CdO (space group P63/mmc) by r2SCAN -> electron effective mass mn* (density of states) 0.11 m_0, conduction band effective density of states Nc at 300 K 9.6e+17 per cm³, energy separation to the next conduction band 4.65 eV, hole effective mass mp* 1.1 m_0, mh* (DOS) 4.7 m_0, effective density of states in the valence band at 300 K 2.6e+20 per cm³
Mg₃Au₂Zn₂P₄ (space group P-3m1) by r2SCAN -> ratio of absorption cross-section to particle volume for a small sphere suspended in water at wavelengths of 400 to 700 nm 7.2 μm²/μm³, ratio of absorption cross-section to particle volume for a small sphere suspended in water at wavelengths of 700 to 1350 nm 3.8 μm²/μm³
brookite TiO₂ (space group Pbca), -0.75% axial strain in the [100] direction by PBEsol -> hole effective mass mh* harmonically averaged over directions 1.432 m_0, E(ε) − E(0) 0.364 meV/atom, uniaxial stress σ (positive in tension) -1.371 GPa; vs lab value: unstrained TiO2 (anatase, I41/amd): hole mass = 0.8 m_e (298 K)
Pd₆Au₃In (space group P2₁/m) by r2SCAN -> computed E_gap 0.0 eV
MgSc₂S₄ (space group R-3m), +1.8% [11-20]/[1-100] shear strain by r²SCAN+D3(BJ) -> computed E_gap 2.0 eV; vs lab value: unstrained MgSc2S4 (Fd-3m): band gap = 3.0 eV (powder, 300 K, optical)
Zr6Sb2P (space group P-62m) by r2SCAN -> imaginary part of the dielectric constant due to interband transitions at 3 eV 11, imaginary part of the dielectric constant due to interband transitions at 5 eV 6.7
zinc-blende MgSe (space group F-43m) by r²SCAN+rVV10 -> hydrostatic pressure coefficient of the energy gap 92.7 meV/GPa, computed hydrostatic deformation potential of the gap (dE_g/dlnV) -4.71 eV, computed derivative of the smallest direct gap with respect to ln V -4.71 eV, bulk modulus 50.8 GPa; vs lab value: MgSe (Fm-3m): bulk modulus = 62.8 GPa (powder, energy-dispersive X-ray diffraction under pressure)
Ti₅Fe₄Zn (space group P4/mmm) by r2SCAN -> log-log slope of magnetic moment versus volume 6.14, bulk modulus 151 GPa